DFT results

r²SCAN gives chalcopyrite silver aluminum selenide (I-42d) an RMS displacement per Cartesian direction of Al atoms at 0 K of 5.3 pm, an RMS displacement per Cartesian direction of Al atoms at 300 K of 10.9 pm, an RMS displacement per Cartesian direction of Se atoms at 0 K of 4.5 pm, an RMS displacement per Cartesian direction of Se atoms at 300 K of 12.0 pm, an RMS displacement per Cartesian direction of Ag atoms at 0 K of 5.6 pm and an RMS displacement per Cartesian direction of Ag atoms at 300 K of 17.9 pm.

HSE predicts that the (001) surface of SrW2O6 (C2/m) (ending in half a plane of Sr over 3 O, from the bulk band edges) has a CBM depth below vacuum of 0.86 eV.

r²SCAN+rVV10 gives a silicon monoselenide(100) slab (Pnma) a depth of the valence band maximum below the vacuum level in semilocal DFT of 4.48 eV and a surface EA (semi-local DFT) of 4.33 eV.

r²SCAN gives Yb2Cd(BO3)2 (C2/m) an imaginary dielectric function ε2 (interband only) at 0.5 eV of 8.1, an imaginary dielectric function ε2 (interband only) at 0.75 eV of 2.4, an imaginary dielectric function ε2 (interband only) at 1 eV of 1.4, an imaginary dielectric function ε2 (interband only) at 1.25 eV of 2.1, an imaginary dielectric function ε2 (interband only) at 1.5 eV of 2.8 and an imaginary dielectric function ε2 (interband only) at 2 eV of 1.1.

HSE gives the (C_O + Ta_Zr) complex in monoclinic zirconia (P2_1/c) (remark: the host may rearrange around C_O–Ta_Zr(+7); C_O–Ta_Zr(+7) may not be converged; shallow levels aren't counted) a highest stable q of 7 e.

r²SCAN gives ruthenium-99 Mössbauer spectra of WNi2Ru (P4/mmm) an isomer shift (IS) at the Ru site relative to Ru metal of 0.04 mm/s, a Mössbauer quadrupole coupling of ruthenium of -0.29 mm/s, a Vzz(Ru) of -3.78 ×10²¹ V/m² and an asymmetry parameter of the electric field gradient at Ru of 0.00.

r²SCAN+rVV10 shifted to the HSE06 gap gives Cs2InAs (Amm2) a calculated absorption onset energy minus bandgap of 0.00 eV, a photon energy at which the direct absorption coefficient reaches 10 μm⁻¹ of 1.47 eV, an α at 589 nm (direct transitions only) of 15 per μm and an ideal solar conversion efficiency of a 0.5 micron thick PV cell without phonon-assisted absorption of 21.9 %.

HSE gives the neutral point defect Ni_Pd in PdNi2InSb (P3m1) (vs. pure elements, 30 atoms/cell) (remark: doubtful: it includes the strain energy of another functional's geometry) a formation energy of 0.92 eV.

r²SCAN predicts that Cs2PdC2 (P-3m1) has a Cs-projected mean phonon frequency of 53 cm-1, a Pd-projected mean phonon frequency of 121 cm-1 and a C-projected mean phonon frequency of 602 cm-1.

GGA-PBEsol gives Pb5SSe2Te2 (R-3m) a bulk elastic modulus of 51 GPa.

DD-RSH-CAM predicts that the point defect Co_i in α-arsenic triselenide has a zero-phonon line (ZPL) for hole capture at q = 0 of 1.88 eV, a Franck–Condon relaxation energy on hole trapping by the 0 charge state of 1.27 eV, an emission maximum assuming radiative hole capture by a center of charge 0 of 0.61 eV and a PL FWHM (300 K, hole capture, initial charge 0) of 0.61 eV.

As measured, EuCd2As2 (P-3m1) has a bulk modulus of 60 GPa (powder, room-temperature synchrotron XRD in neon to 34.6 GPa). r²SCAN+rVV10 gives EuCd2As2 (P-3m1) a bulk elastic modulus of 57 GPa.

r²SCAN gives Co3Ir2 (R-3m) a mean Co Bader volume of 10.7 Å³ and a mean Ir Bader volume of 15.3 Å³.

DD-RSH-CAM gives O vacancy in Ge3SiO8 (P3221) (site 6c at 0.19 0.55 0.92) (remark: further charges may be stable) a (0/+2) defect level above the top of the valence band of 4.05 eV, a (0/+2) defect level below the bottom of the conduction band of 5.03 eV, a (−1/0) defect level above the top of the valence band of 7.88 eV, a (−1/0) defect level below the bottom of the conduction band of 1.20 eV, a (−2/−1) defect level above the top of the valence band of 8.22 eV and a (−2/−1) defect level below the bottom of the conduction band of 0.86 eV.

r²SCAN+rVV10 with HSE06 band edges predicts that Se vacancy in YSc2In3Se6 (C2/m) (site 4i at 0.28 0 0.8, in the growth that favours it most) (remark: further charges may be stable) has a defect formation energy at the valence band maximum (q = +2) of 2.55 eV, a defect formation energy at the valence band maximum (q = +1) of 2.53 eV and a defect formation energy at the valence band maximum (q = 0) of 2.59 eV.

r²SCAN+rVV10 gives Pr(NO3)(OH)2 (P2_1) a Vzz(N) of 0.68 ×10²¹ V/m², an asymmetry parameter of the electric field gradient at N of 0.99, a magnitude of the N quadrupole coupling constant of 0.337 MHz and a highest-frequency N NQR line of 0.337 MHz.

r²SCAN gives Pd3Pt2Au (P4/mmm) an elastic constant C11 of 298 GPa, an elastic constant C12 of 134 GPa, an elastic constant C13 of 180 GPa, an elastic constant C33 of 237 GPa, an elastic constant C44 of 75.1 GPa and an elastic constant C66 of 31.4 GPa.

r²SCAN with hybrid band edges predicts that the a-AlTaO4/InGaSb2 interface (remark: a learned potential made the glass; this method failed its lab check) has a conduction band offset (CBO, AlTaO4 minus InGaSb2) of 2.535 eV and a valence band offset (VBO, barrier for holes from InGaSb2 into AlTaO4) of 3.706 eV.

r²SCAN predicts that Ba3MgSb2O9 (P6_3/mmc) has a mean LO phonon frequency ωLO of 50 meV.

r²SCAN + spin-orbit coupling predicts that La2CoRh4P3 (P-4m2) has a spin contribution to the magnetization of 0.17 T.

r²SCAN+rVV10 shifted to the HSE06 gap gives Sr2PuBr6 (C2/m) a calculated absorption onset energy minus bandgap of 0.04 eV, an α at 589 nm (direct transitions only) of 10 per μm and an ideal solar conversion efficiency of a 0.5 micron thick PV cell without phonon-assisted absorption of 31.4 %.

r²SCAN+rVV10 predicts that the (101) surface of Ga2SiTe (I-42d) (ending in half a plane of Ga over Te) has a displacement of surface gallium atoms away from the middle of the slab of -0.86 Å.

r²SCAN+rVV10 gives CsGdMnS3 (Cmcm) a DOS effective mass md* of the conduction band of 3.2 m0, a conduction-band effective DOS at 300 K of 1.4e+20 cm^-3, a CB1–CB2 separation within the CBM spin channel of 0.05 eV, a mh* of 4.7 m0, a mh* (DOS) of 6.7 m0 and a VB effective density of states at 300 K of 4.3e+20 cm^-3.

r²SCAN+rVV10 predicts that RbScSnCl6 (P312) has an electron occupation of the 3p subshell per chlorine atom of 5.5 and a chlorine 3p band centre (filled states only, valence band top at zero) of -2.51 eV.

r²SCAN gives a Ca2PbGe2(301) slab (P4/mbm) a WF of 3.50 eV.

r²SCAN predicts that rock-salt scandium monosulfide (Fm-3m) (-0.75% [001] uniaxial strain) (remark: without LO-TO splitting) has a maximum zone-center phonon frequency (no LO-TO splitting) of 332 cm-1.

HSE gives N on O's site in Ba6SnNb4O18 (R-3m) (site 18h at 0.16 0.84 0.69) a (+2/+3) defect level below the bottom of the conduction band of 4.55 eV, a (0/+2) defect level above the top of the valence band of 1.59 eV, a (0/+2) defect level below the bottom of the conduction band of 3.18 eV, a (−1/0) defect level above the top of the valence band of 1.61 eV and a (−1/0) defect level below the bottom of the conduction band of 3.16 eV.

GGA-PBEsol predicts that HfScIr2 (P4_2/mmc) (+1.2% [100] uniaxial strain) has a volume per atom of 16.6 Å^3/atom.

In the lab, FeSn (P6/mmm) shows a plasma energy of 1.62 eV (in the basal plane, by optical reflectivity, on a single crystal). r²SCAN gives kagome iron monostannide (P6/mmm) an unscreened free-carrier plasma energy ħω_p of 4.90 eV, a lowest unscreened intraband plasma energy over electric-field directions of 4.51 eV, a first (lowest) plasmon energy of 15.58 eV, a LSPR quality factor −ε′/ε″ (λ = 633 nm) of 0.31, a solar absorptance at zero transmittance of 39 % and a visible light transmittance of a 10 nm film of 31 %.

r²SCAN+rVV10 gives NaAuGeTe3 (P2_1/m) an EF-referenced center of mass of the occupied Te 5s partial DOS of -11.49 eV, an electron occupation of the 5p subshell per tellurium atom of 4.4 and an EF-referenced center of mass of the occupied Te 5p partial DOS of -2.90 eV.

r²SCAN+rVV10 gives magnesium(0001)/Hf-terminated strontium hafnate (101) an equilibrium interfacial distance d0 of 2.07 Å.

r²SCAN predicts that MgTa2N4 (Cmcm) has a shear modulus G of 93.4 GPa, an E of 245 GPa, a Poisson's ratio of 0.31, a crystallographic density Dx of 9.45 g/cm³, a K of 216 GPa and an AU of 3.0.